Computed values

formula & space group & case & method & result & measured \\
\hline
orthorhombic CaO$_{3}$Pb & Pnma, No. 62 & (001) slab, 8.5 Å slab & HISS & surface electron affinity 5.12 eV & - \\
TlHgAlCl$_4$ & C2/m & - & r2SCAN+rVV10 & energy above hull 92 meV/atom; cohesive energy 3.10 eV/atom; density 4.03 g/cm³; formation energy with spin-orbit coupling -1.331 eV/atom & - \\
rhombohedral BaCuRh$_{2}$ & R-3m, No. 166 & - & DFT-r2SCAN & states at the Fermi level per eV per atom of its element (Ba 5d) 0.11; states at the Fermi level per eV per atom of its element (Rh 4d) 1.45; states at the Fermi level per eV per atom of its element (Cu 3d) 0.24 & - \\
SiC & Imm2 & at 5 GPa & GFN1-xTB (tight binding) & volume 11.3 Å³ per atom & SiC (27-layer polytype, R3m) at ambient pressure: volume = 10.34 Å³/atom (diffraction) \\
Sr3AlWN5 & C2/c & - & DFT-r2SCAN & volume 17.1 Å³ per atom & - \\
1T-S$_{2}$V & P-3m1, No. 164 & - & DFT-r2SCAN & density of states within about 0.2 eV of the Fermi level 0.339 states/eV per atom; mean Fermi velocity 1.532 10⁵ m/s; spin polarisation near the Fermi level 67.88 %; largest spin moment on one atom 1.089 μB & - \\
orthorhombic S$_{2}$Si & Pnnm, No. 58 & - & DFT-PBEsol & lowest optical phonon at the zone centre (negative if imaginary) -73.44 cm⁻¹ & - \\
trigonal Al$_{3}$F$_{4}$GaS$_{4}$ & P3m1, No. 156 & - & rVV10 & energy of formation -2.01 eV per atom & - \\